Q: What does r2SCAN give for tetragonal VPd₉Sn₂ (P4/mmm)?
A: The incompressibility is 171 GPa.

In the lab, CePt (Cmcm) shows a = 3.884, b = 10.845, c = 4.516 Å (diffraction, on the paper's own axes).
Q: What does optB86b-vdW give for orthorhombic CePt (Cmcm)?
A: The unit-cell parameter a is 3.824 angstrom, the cell length b is 11.021 angstrom and the cell parameter along the c axis is 4.391 angstrom.

Q: What does HSE06 with r2SCAN's spin-orbit shift give for WSeTe on WSi2N4?
A: The theoretical E_g(WSi₂N₄) is 2.730 eV and the theoretical E_g(WSeTe) is 1.493 eV.

When Bi2MoO6 (orthorhombic Aurivillius, Pca21) is measured, the band gap is 2.56 eV (powder, UV-vis diffuse reflectance).
Task: estimate the HSE06 result for orthorhombic Bi₂MoO₆ (Pbca).
Answer: theoretical energy band gap 1.0 eV

Q: What does r2SCAN give for orthorhombic Mn₃Sn₂ (Pnma)?
A: The volume per atom is 18 Å³/atom.

Q: What does r2SCAN give for tetragonal CaB₂C₂ (I4/mcm) (at 300 K)?
A: The median group speed of heat-carrying modes in the direction of poorest heat conduction is 3.5 km/s and the median lifetime of heat-carrying phonons along the direction of lowest thermal conductivity is 8.0 ps.

Task: estimate the r2SCAN result for kirchhoffite (CsSi₂BO₆).
Answer: incompressibility 94 GPa

Q: What does r2SCAN+rVV10 give for monoclinic C₃H₅LiO₄ (P2₁/c)?
A: The avg. Bader vol. (Li) is 3.1 Å3, the avg. Bader vol. (H) is 4.7 Å3, the avg. Bader vol. (C) is 6.3 Å3 and the avg. Bader vol. (O) is 16.9 Å3.

Q: What does HSE06 give for tetragonal Y₂Ni₃InGe₄ (P4̄m2)?
A: The volume per atom is 17 Å³/atom.

Task: estimate the HSE06 + spin-orbit coupling result for hexagonal antiperovskite Ba₃SbN (P6₃/mmc).
Answer: σ/τ (undoped, 900 K) 0.0014 ×10¹⁸ per Ω m s

Task: estimate the r2SCAN shifted to the HSE06 gap result for β-CdP₂O₆.
Answer: refractive index along the a axis at 589 nm 1.63, refractive index along the b axis at 589 nm 1.63 and refractive index along the c axis at 589 nm 1.65

Q: What does HSE06 give for cubic Mn₃BeSe₄ (P4̄3m) (remark: not the ground state)?
A: The heat of formation is -1.0 eV per atom.